Computed values

LaIr<sub>2</sub>B<sub>2</sub>N (I4/mmm, No. 139), uniaxial strain ∥ [001]: +0.8% by HSE03 -> min. optical phonon freq. at Γ (imag. as negative) 103.5 cm^-1
Ra<sub>3</sub>P<sub>2</sub>S<sub>8</sub> (P-3m1, No. 164) by r2SCAN+rVV10 -> energy separation ΔE to the next valence band 0.15 eV
Ti<sub>5</sub>S<sub>2</sub> (C2/c, No. 15) by r2SCAN -> formation energy from the elements -0.97 eV/atom
a-SiAlTiON (17.6 at.% Si, 16.9 at.% Al, 3.8 at.% Ti, 48.7 at.% O and 13 at.% N) by r2SCAN (remark: a learned potential made the glass) -> ΔE<sub>form</sub> -2.567 eV/atom
GaCr(BO<sub>3</sub>)<sub>2</sub> (R-3, No. 148), at a temperature of 600 K by r2SCAN+U -> ω at 50% κ<sub>ph</sub> accumulation (100 nm grains) 141 cm^-1, ω at 90% κ<sub>ph</sub> accumulation (100 nm grains) 339 cm^-1
ScNiZn2 (F-43m) by r2SCAN -> unscreened free-electron (Drude) plasma energy 5.16 eV, energy of the lowest plasmon mode 13.88 eV, localized surface plasmon resonance quality factor −ε<sub>1</sub>/ε<sub>2</sub> at 633 nm 0.67, solar absorptance α<sub>s</sub> (opaque) 38 %, luminous transmittance T<sub>lum</sub> for a 10 nm thin film 41 %, mean imaginary part of the interband dielectric function from 800 to 2500 nm 34
RbNa<sub>2</sub>MnCl<sub>6</sub> (P1, No. 1) by r2SCAN+U+rVV10 -> effective electron mass at 2° to the a direction 5.4 m_0, m<sub>e</sub>* (19° from [01−1]) 27 m_0, electron mass 19° off the ab-plane normal 42 m_0
Li<sub>2</sub>PdO<sub>2</sub> (Immm, No. 71) by r2SCAN -> gravimetric heat capacity at constant volume (298 K) 0.614 J g⁻¹ K⁻¹
RbZn<sub>4</sub>P<sub>2</sub>As (P4/mmm, No. 123) by r2SCAN -> formation energy from the elements -0.39 eV/atom
K<sub>3</sub>La<sub>2</sub>PaSe<sub>6</sub> (C2/m, No. 12) by r2SCAN+rVV10 -> N_5d(E<sub>F</sub>) of La in states/(eV·La atom) 0.79, N_4f(E<sub>F</sub>) of La in states/(eV·La atom) 0.084, N_6d(E<sub>F</sub>) of Pa in states/(eV·Pa atom) 0.52, N_5f(E<sub>F</sub>) of Pa in states/(eV·Pa atom) 2.71, N_4p(E<sub>F</sub>) of Se in states/(eV·Se atom) 0.058
LuMoO4Br (P-1) by r2SCAN -> avg. Bader vol. (Lu) 12.4 Å^3, avg. Bader vol. (Mo) 10.6 Å^3, avg. Bader vol. (O) 15.6 Å^3, avg. Bader vol. (Br) 34.6 Å^3
Ti6Ge5 (Ibam) by r2SCAN -> atomic volume 15.9 Å³/atom; vs measured: volume 16.00 Å³/atom (diffraction)
Sr4PdTi3O12 (P-1), holes by r2SCAN with spin–orbit coupling (remark: The undoped crystal's own electrons and holes change the coefficient by 10 μV/K or more up to 10¹⁹ per cm³ at 900 K, and the second set's often at heavier doping and lower temperature too. Those values hang on the gap, and on giving electrons and holes the same relaxation time. r2SCAN usually makes a gap too narrow) -> S at carrier concentration 1e+18 cm⁻³ and T = 600 K 812 uV/K, S at carrier concentration 1e+19 cm⁻³ and T = 600 K 614 uV/K, S at carrier concentration 1e+20 cm⁻³ and T = 600 K 416 uV/K, S at carrier concentration 1e+21 cm⁻³ and T = 600 K 218 uV/K
Er5Mo2O12 (C2) by r2SCAN+U -> m*<sub>DOS</sub> (electrons) 2.7 m_0, electron effective density of states (Nc) at room temperature 1.1e+20 cm⁻³, energy of the next same-spin conduction band above the lowest conduction band 0.11 eV, hole effective mass m<sub>h</sub>* 25 m_0, hole density-of-states effective mass 13 m_0, valence-band effective DOS at room temperature 1.2e+21 cm⁻³
BaNi(SeO<sub>3</sub>)<sub>2</sub> (C2/c, No. 15) by r2SCAN+U -> Curie–Weiss temperature 6.9 K
Ti<sub>4</sub>FeIr<sub>3</sub> (I4/mmm, No. 139) by r2SCAN -> shortest Ti–Fe distance 2.64 Å, shortest Ti–Ir distance 2.64 Å